How well do first-principles methods describe Na2UO4 (Pccn)?

Volume: expt.: 14.49 Å³/atom (diffraction) | calculated: r2SCAN 14.86 Å³/atom; r2SCANh 14.74 Å³/atom; the RPA on the volume (on PBEsol's orbitals) 15.06 Å³/atom
Formation energy: expt.: -1880 kJ/mol, or -2.79 eV per atom (formation enthalpy, at 298 K, by solution calorimetry) | calculated: r2SCAN -2.78 eV/atom; r2SCANh -2.822 eV/atom